Computed values

According to r2SCAN meta-GGA, Li<sub>3</sub>LuO<sub>3</sub> (R-3c) has a calculated band gap E<sub>g</sub> of 3.1 eV. At the r2SCAN+D4 level, NbOBr2 (C2) shows a calculated minimum direct band gap of 1.27 eV. At the r2SCAN meta-GGA level, LiMg4Sb2As (R-3m) shows an electron effective mass in the lightest direction of 0.28 m_0, an electron effective mass in the heaviest direction of 0.40 m_0, an electron density-of-states effective mass of 1.09 m_0, an energy of the next band above the CBM at the same k-point, relative to the CBM of 0.21 eV, a minimum CB to CB+1 separation ΔE<sub>min</sub> around the CBM of 0.10 eV and a hole effective mass in the lightest direction of 0.60 m_0. According to r2SCAN meta-GGA, Ba<sub>3</sub>CeAcO<sub>6</sub> (P3m1) has a ΔE<sub>f</sub> of -3.1 eV atom⁻¹. According to r2SCAN+rVV10, SnGeBr4 (Pnna) has a mean atomic volume of 34 Å³/atom. According to r2SCAN meta-GGA, Mg2CdZn2O5 (Cm) has a calculated widest DOS gap near the Fermi level E<sub>F</sub> of 1.597 eV and a calculated HOMO-LUMO gap of 1.597 eV. At the HSE06 hybrid DFT level, As<sub>2</sub>TeSe<sub>2</sub> (Cm) shows a calculated minimum direct band gap of 1.41 eV. At the MACE-MPA-0+D3(BJ) (machine-learned potential) level, a 2D form of CdGeI<sub>4</sub> (Pm) (thickness of 2 layers) shows an energy of cleavage of 0.2 J/m^2. According to DFT (PBEsol), CoCu (P-6m2) has a mean atomic volume of 11 Å³/atom. According to r2SCAN meta-GGA, tantalum(IV) carbide (P6<sub>3</sub>/mmc) has a ΔE<sub>f</sub> of -0.6 eV atom⁻¹. Experimentally, TaC (Fm-3m) has a formation enthalpy of -35 kcal/mol, or -0.759 eV/atom (298 K). At the HSE06 hybrid DFT level, NbTe<sub>2</sub>I<sub>2</sub> (C2/m) shows a calculated minimum direct band gap of 1.09 eV. At the DFT (PBEsol) level, NbSiAs (P4/nmm) (at 4 GPa) shows a unit-cell parameter a of 3.448 angstrom, a c of 7.820 angstrom, a ρ of 7.000 g cm⁻³, an avg. NN distance r<sub>NN</sub> of 2.576 angstrom, a min. Nb–1NN distance of 2.635 angstrom and a maximum distance from Nb to its first-shell neighbors of 2.783 angstrom. In experiments on NbSiAs (P4/nmm) at ambient pressure, a = 3.491, c = 7.899 Å. According to r2SCAN, of the electrons alone, KSn<sub>3</sub>SbTe<sub>5</sub> (R3m) has a birefringence of 2.278 and an index of refraction (n) of 5.054. At the r2SCAN meta-GGA level, Li2Pd2H (P4/mmm) shows a ρ of 6.58 g cm⁻³, an energy above the convex hull of competing phases of 33 meV/atom, a cohesion energy of 3.13 eV atom⁻¹ and a DOS at E<sub>F</sub> of 0.266 per eV per atom. At the r2SCAN+rVV10 level, holmium lithium fluoride (Pmma) shows a ρ of 5.95 g cm⁻³. Experimentally, LiHoF4 (scheelite, I41/a) has a density of 5.7 g/cm³ (from lattice constants). At the DFT (PBEsol) level, Ti<sub>2</sub>B<sub>3</sub> (Cmcm) shows a magnetic moment per atom of 0.0 μB per atom. At the r2SCAN+rVV10 level, NaAgGa<sub>2</sub>O<sub>4</sub> (I-4) shows a mean atomic volume of 13 Å³/atom. According to r2SCAN meta-GGA, La<sub>5</sub>CAs<sub>3</sub> (P6<sub>3</sub>/mcm) (spin polarisation off) has a ΔE<sub>f</sub> of -1.2 eV atom⁻¹. At the r2SCAN meta-GGA level, Ti2Si (I4/mcm) shows a ρ of 4.44 g cm⁻³, an energy above the convex hull of competing phases of -1 meV/atom, a cohesion energy of 5.39 eV atom⁻¹ and a DOS at E<sub>F</sub> of 0.43 per eV per atom. At the r2SCANh level, RhIrAs (F-43m) shows a calculated band gap E<sub>g</sub> of 0.0 eV. At the PET-OMat-S (machine-learned potential) level, 3C-carborundum (F-43m) (biaxially strained by +4.5% in the (110) plane, cell otherwise fixed) shows an E<sub>strained</sub> − E<sub>unstrained</sub> of 66.25 meV/atom and a half-trace of the in-plane stress tensor (compression negative) of 20.39 GPa. At the DFT (PBEsol) level, AlBNP (P3m1) (under uniaxial strain of -0.5% in the [11-20] direction) shows an incompressibility of 173 GPa. At the DFT-LDA level, cadmium(II) telluride (at 4 GPa) shows a hole eff. mass (directional harmonic avg.) of 0.153 m_0. Experiment gives CdTe (zincblende, F-43m) at ambient pressure a hole mass of 0.66 m_e. According to PBE+D3(BJ), orthorhombic SiS2 (Ibam) (+3.6% uniaxial strain along [100]) has a maximum distance from S to its first-shell neighbors of 2.142 angstrom and an average strain perpendicular to the loading direction of -1.371 %.